DFT results

Crystal, Symmetry, Case, Functional, Remark, Highest phonon wavenumber at q = 0 (without LO–TO splitting) [cm^-1], expt.
CaF2-type CoSi₂, -, -, DFT (PBE), without LO-TO splitting, 333, -
FeSi-type RuSi, -, -, DFT (PBEsol), without LO-TO splitting, 447, -
CdHgSSe, P3m1, -, WC, without LO-TO splitting, 265, -
PdGeS₃, C2/m, -, r2SCAN+rVV10, without LO-TO splitting, 429, -
Li₂TiCl₆, C2/m, -, r2SCAN+rVV10, without LO-TO splitting, 387, -
CoB, Pm-3m, -, DFT (r2SCAN), without LO-TO splitting, 362, -
Pb₂SnS₂Se, I4/mmm, -, DFT (LDA), without LO-TO splitting, 172, -
fluorite-type LaH₂, Fm-3m, under biaxial strain of +1% in the (001) plane, DFT (LDA), without LO-TO splitting, 976, -
BGaAs2, P-4m2, -, DFT (PBEsol), without LO-TO splitting, 607, -
Ca2BN2Cl, R-3m, -, DFT (r2SCAN), without LO-TO splitting, 1784, -
zinc-blende CdTe, -, "+3% biaxial strain parallel to (001), zero out-of-plane strain", PET-OMAD-S (machine-learned potential), without LO-TO splitting, 130, unstrained CdTe (F-43m): highest zone-centre phonon 141 cm⁻¹ (Raman scattering)
Ru₂CuNi, P3m1, -, DFT (PBEsol), without LO-TO splitting, 286, -
ordered Hf₀.₅Ti₀.₅C, P4/nmm, -, DFT (r2SCAN), without LO-TO splitting, 696, -
ordered Ta₀.₅Nb₀.₅Mo, P4/mmm, -, PET-OMAD-S (machine-learned potential), without LO-TO splitting, 244, -
Al₂BP₃, I-4m2, -0.5% [100] uniaxial strain, DFT (PBEsol), without LO-TO splitting, 642, -
rock-salt TaC, Fm-3m, -, SevenNet-l3i5 (machine-learned potential), without LO-TO splitting, 495, -